Computed values

CoNaKCl₄ [P2₁/m, #11]
functional: r2SCAN+U+rVV10
calculated bandgap: 3.69 eV

Hf₂Sc₄C₅ [P2/m, #10], O as a dilute alloying solute
functional: r2SCAN
C-site substitutional solution enthalpy of O: -7.82 eV
solution energy of O on the C site at saturation: -0.97 eV
change in supercell volume on replacing one carbon atom with oxygen: -3.8 Å3

GeO₅S [C2/c, #15]
functional: r2SCAN
K_0: 100 GPa

NiAs-type zirconium monotelluride [P6₃/mmc, #194]
functional: PET-OMAD-S (machine-learned potential)
arithmetic mean of the Voigt and Reuss shear moduli: 63.21 GPa
aggregate Young's modulus Y (VRH): 155.9 GPa
relative total energy (P6̄m2 phase taken as zero): 67.32 meV per atom
polycrystalline Poisson's ratio ν (Hill average): 0.233
v_L (polycrystal): 4.822 km/s
polycrystalline shear wave velocity: 2.845 km/s

hafnium silicon selenide [P4/nmm, #129], ε_biax = +2% in the (100) plane
functional: LDA
V/N: 17.6 Å3/atom
experiment: unstrained HfSiSe (P4/nmm): volume 18.27 Å³/atom (diffraction)

NiTa₅ [C2/m, #12]
functional: HSE06
formation energy from the elements: -0.02 eV per atom

PbTe0.257S0.743 [Fm-3m], random alloy
functional: r2SCAN+rVV10
V/N: 28.3 Å3/atom

quadruple perovskite Fe₄Cu₃YO₁₂ [Im3̄, #204]
functional: HSE06
magnitude of the largest Fe magnetic moment within atomic spheres: 3.97 Bohr magnetons

Mo₄VNb [P2₁/m, #11], ε_biax = +2.4% in the (001) plane
functional: HSE06
remark: doubtful
strain energy: 21.27 meV per atom

C₁₄H₈N₆Ni₂ [C2/c, #15]
functional: r2SCAN+rVV10
magnetization: 0.074 T

UTlK₂Se₄ [P2/m, #10]
functional: r2SCAN+rVV10
energy above the convex hull: 30 meV per atom
cohesive energy (E_coh): 3.90 eV per atom
density ρ: 5.60 g cm⁻³
ΔE_f with SOC: -1.267 eV per atom

Zn₂NbMg [Fm3̄m, #225]
functional: MACE-MPA-0 (machine-learned potential)
minimum optical phonon frequency ω_min at the Γ point (imaginary modes negative): 135.7 cm^-1

ZnHgSe₂ [Pmn2₁, #31], holes in the valence band
functional: r2SCAN with spin–orbit coupling
remark: The undoped crystal's own electrons and holes change the coefficient by 10 μV/K or more up to 10¹⁹ per cm³ at 600 K and up to 10¹⁹ at 900 K, and the second set's often at heavier doping and lower temperature too. Those values, of which some even have their sign reversed, hang on the gap, and on giving electrons and holes the same relaxation time. r2SCAN usually makes a gap too narrow
(S²σ/τ)_max at room temperature: 6.6 ×10¹⁰ W/(m K² s)
(S²σ/τ)_max at T = 900 K: 32 ×10¹⁰ W/(m K² s)

Ga_In substitutional defect at the interface between Au(001) and InP(001), areal density 1.43 × 10¹⁴ cm⁻²
functional: r2SCAN
remark: an idealized interface; this method failed its lab check on Si and Ge
E_seg (relative to bulk InP): -0.01 eV
ΔΦ_Bn (doped − undoped): -0.01 eV

Ca₂As [I4/mmm, #139], holes in the valence band
functional: r2SCAN with spin–orbit coupling
remark: The undoped crystal's own electrons and holes change the coefficient by 10 μV/K or more up to 10²¹ per cm³ at 300 K, up to 10²¹ at 600 K and up to 10²¹ at 900 K, and the second set's often at heavier doping and lower temperature too. Those values, of which some even have their sign reversed, hang on the overlap, and on giving electrons and holes the same relaxation time. r2SCAN can close a real gap. HSE06 gives these bands a gap of 0.39 eV
S at carrier concentration 1e+18 cm⁻³ and T = 300 K: -16 μV K⁻¹
S at carrier concentration 1e+19 cm⁻³ and T = 300 K: -14 μV K⁻¹
S at carrier concentration 1e+20 cm⁻³ and T = 300 K: 7 μV K⁻¹
S at carrier concentration 1e+21 cm⁻³ and T = 300 K: 57 μV K⁻¹

NbCs₂SCl₅ [I4mm, #107]
functional: r2SCAN+rVV10
occupied Cl 3p band center relative to the valence band maximum: -1.81 eV